How well do first-principles methods describe monoclinic Ag2CO3?

Entropy at 300 K. Calculations give 161.7 J/(K mol Ag2CO3) with r2SCAN meta-GGA, 160.4 J/(K mol Ag2CO3) with DFT (PBEsol) and 160.8 J/(K mol Ag2CO3) with PET-OMAD-S (machine-learned potential). In the lab it is 167.4 J/(mol K) (standard entropy, 298 K), 167 J/(mol K) (standard entropy, monoclinic, 298 K) and 167.3 J/(mol K) (standard entropy, 298 K).

Density. Calculations give 5.57 g/cm³ with HSE06 hybrid DFT, 6.02 g/cm³ with PBE+D3, 6.1 g/cm³ with optB86b-vdW, 6.25 g/cm³ with r2SCAN+D4, 6.1 g/cm³ with r2SCAN meta-GGA, 5.595 g/cm³ with DFT (PBE), 6.16 g/cm³ with HSE06+D3, 6.18 g/cm³ with DFT (PBEsol) and 6.32 g/cm³ with r2SCAN+rVV10. Measurements give 6.1 g/cm³, 6077 kg/m³, or 6.077 g/cm³ (298 K) and 6.08 g/cm³ (298 K).

Volume. Calculations give 13.53 Å³/atom with SevenNet-0 (machine-learned potential), 12.51 Å³/atom with r2SCAN meta-GGA, 12.33 Å³/atom with DFT (PBEsol), 13.7 Å³/atom with HSE06 hybrid DFT, 12.51 Å³/atom with optB86b-vdW, 12.21 Å³/atom with r2SCAN+D4, 12.17 Å³/atom with r2SCAN+D3(BJ), 13.64 Å³/atom with DFT (PBE), 11.6 Å³/atom with DFT-LDA, 14.06 Å³/atom with BEEF-vdW, 12.52 Å³/atom with PET-MAD-S 1.6 (machine-learned potential), 13.53 Å³/atom with PET-OMat-S (machine-learned potential), 13.2 Å³/atom with LAK and 12.55 Å³/atom with PET-OMat-S+D3(BJ) (machine-learned potential). Experiment gives 12.57 Å³/atom (diffraction).

Formation energy. Calculations give -0.733 eV/atom with PBE+D3, -0.87 eV/atom with r2SCAN+D4, -0.793 eV/atom with HSE06 hybrid DFT, -0.812 eV/atom with optB86b-vdW, -0.784 eV/atom with DFT (PBEsol), -0.8 eV/atom with SevenNet-0 (machine-learned potential), -0.974 eV/atom with vdW-DF2, -0.874 eV/atom with r2SCAN+rVV10, -0.755 eV/atom with HSE06+D3, -0.823 eV/atom with BEEF-vdW and -0.85 eV/atom with r2SCAN meta-GGA. Measurements give -505.8 kJ/mol, or -0.8737 eV/atom (formation enthalpy, powder, 298 K, standard thermochemical value).

Band gap. Calculations give 0.51 eV with DFT (PBE), 1.80 eV with GW (G0W0 from PBEsol), 0.44 eV with DFT-LDA, 1.82 eV with HSEsol, 0.50 eV with PW91, 0.46 eV with DFT (PBEsol), 2.83 eV with evGW@r2SCAN, 0.81 eV with r2SCAN meta-GGA, 1.90 eV with HSE06 hybrid DFT, 1.86 eV with sX-LDA, 2.24 eV with GW (G0W0 from r2SCAN), 0.98 eV with MGGAC, 1.73 eV with GW (G0W0 from PBE) and 2.82 eV with GW (G0W0 from HSE06). Measurements give 2.5 eV (monoclinic) and 2.36 eV (optical gap, from a Tauc plot for an indirect gap, at an unstated temperature, by diffuse reflectance, on a powder).

Heat capacity at 300 K. Calculations give 109.2 J/(K mol Ag2CO3) with r2SCAN meta-GGA, 109.9 J/(K mol Ag2CO3) with DFT (PBEsol) and 109.8 J/(K mol Ag2CO3) with PET-OMAD-S (machine-learned potential). Measurements give 26.62 cal/(mol K) (heat capacity, 290.2 K), 112.26 J/(mol K) (heat capacity, 298 K) and 109.62 J/(mol K) (heat capacity).